With r2SCAN+D4, we obtain for rhombohedral B<sub>2</sub>PSb [No. 160] (-1.5% uniaxial strain parallel to [0001]) a mean electron effective mass of 0.31 electron masses.
As measured, unstrained GaAs (cubic, F-43m) has an electron mass of 0.067 m_e (300 K). Calculations on gallium arsenide (GaAs) (strained +0.75% in shear between [110] and [001]) with PBE+D3(BJ) yield a mean electron effective mass of 0.02 electron masses.
With GFN1-xTB (tight binding), we obtain for trigonal TiSi<sub>3</sub>C<sub>4</sub> [No. 156] a mean electron effective mass of 1.77 electron masses.
In the lab, CdSe (F-43m) shows an electron mass of 0.119 m_e (film, doped, 10.5 nm, 4.2 K, cyclotron resonance). With PBEsol+D3(BJ), we obtain for zinc-blende cadmium selenide (+0.8% isotropic strain within the (111) plane) a mean electron effective mass of 0.04 electron masses.
Calculations on Zr2GeSi3O12 [P2] with DFT (PBEsol) yield a mean electron effective mass of 1.00 electron masses.
With WC, we obtain for hexagonal actinium bromide (AcBr<sub>3</sub>) [No. 176] a mean electron effective mass of 0.82 electron masses.
With DFT-LDA, we obtain for BeCdSSe [P3m1] a mean electron effective mass of 0.14 electron masses.
With DFT (PBEsol), we obtain for trigonal HfSiC<sub>2</sub> [No. 156] (+1.6% biaxial strain parallel to (0001), zero out-of-plane strain) a mean electron effective mass of 0.34 electron masses.
With DFT (PBEsol), we obtain for zinc-blende SiGe (+1% isotropic strain within the (001) plane) a mean electron effective mass of 0.28 electron masses.
Calculations on trigonal InAl<sub>2</sub>N<sub>3</sub> [No. 164] with SCAN (remark: doubtful) yield a mean electron effective mass of 0.37 electron masses.
With r2SCAN meta-GGA, we obtain for spinel Sc<sub>2</sub>CdS<sub>4</sub> a mean electron effective mass of 0.33 electron masses.
Calculations on tetragonal SnHfLaKO<sub>6</sub> [No. 123] ((2,2) superlattice) with DFT (PBEsol) yield a mean electron effective mass of 0.47 electron masses.
With r2SCAN meta-GGA, we obtain for cubic rubidium hexafluorosilicate (Rb<sub>2</sub>SiF<sub>6</sub>) [No. 225] a mean electron effective mass of 0.53 electron masses.
With mBJ, we obtain for cubic cesium strontium chloride (CsSrCl<sub>3</sub>) [No. 221] (in the CsCdCl<sub>3</sub> lattice) a mean electron effective mass of 0.62 electron masses.
Calculations on Ba3AgAuO5 [C2/c] with r2SCAN meta-GGA yield a mean electron effective mass of 4.55 electron masses.
Experimentally, InS (orthorhombic, Pnnm) has an electron mass of 0.4 m_e. With r2SCAN meta-GGA, we obtain for InS [C2/m] a mean electron effective mass of 0.38 electron masses.